Computed values

formula, space group, system, functional, result, experiment
Re(0001) deposited on trigonal SiO₂(011̄1), -, -, r2SCAN+rVV10, shortest interfacial contact distance 2.05 angstrom; interface dipole potential step ΔV 0.482 eV, -
Ru₂CoNi₂Al₃, R3m, "neutral point defect Ni_Co, 32-atom cell, from the pure elements", MACE-MPA-0 (machine-learned potential), formation enthalpy -0.2 eV, -
D022 TaNi₃, I4/mmm, "(001) surface plane, no spin", r2SCAN, E_surf 2.8 J/m2, -
Zr₅MoSi₄, P4/m, -, PET-OMAD-S (machine-learned potential), lowest optical-branch frequency at the BZ center (negative for an imaginary mode) 109.8 cm-1, -
BaSr₃Bi₂Fe₂O₁₂, P1, -, r2SCAN+U, ΔH_f -2.2 eV per atom, -
dicobalt boride (Co₂B), I4/mcm, -, LAK, spin moment per Co atom 1.64 μB, "ordered moment 0.8 μB (tetragonal CuAl2-type, for Co)"
Sr3Ga2As4, C2/c, holes, HSE06 + spin-orbit coupling, maximum power factor divided by relaxation time at room temperature 2.6 ×10¹⁰ W/(m K² s); maximum power factor divided by relaxation time at 600 K 7.0 ×10¹⁰ W/(m K² s); maximum power factor divided by relaxation time at 900 K 13 ×10¹⁰ W/(m K² s), -
Pb₅S₂I₆, C2/m, -, r2SCAN+rVV10, bulk/shear modulus ratio 1.92; longitudinal elastic wave velocity (v_l) 2.36 km s⁻¹; transverse elastic wave velocity v_t 1.31 km s⁻¹; v_m 1.46 km s⁻¹; characteristic Debye temperature Θ 132 K; lower limit of lattice thermal conductivity 0.26 W/m·K, -
LiTl₂MnF₆, I4/mmm, -, r2SCAN+U, distance to the convex hull 10 meV atom⁻¹; mass density 6.87 g/cc; spin-orbit-corrected formation energy per atom -2.514 eV per atom, -
B1 calcium selenide, -, +1% uniaxial strain along [111], LDA, volume 25 Å^3/atom, -
trigonal potassium hexafluorogermanate, -, point defect Fᵢ, r2SCAN with HSE06 band edges, "E_ZPL (electron capture, initial charge 0) 4.54 eV; reorganization energy for electron capture by the q = 0 defect 2.26 eV; PL band maximum ħω_max for radiative capture of a CBM electron in charge state 0 2.27 eV; spectral width of the emission at room temperature (e⁻ capture, initial q = 0) 0.91 eV", -
ordered CdSe₀.₂S₀.₈, R3m, -, HSE06 + spin-orbit coupling, intrinsic conductivity per unit relaxation time (σ/τ) at T = 900 K 0.00018 ×10¹⁸ per Ω m s, -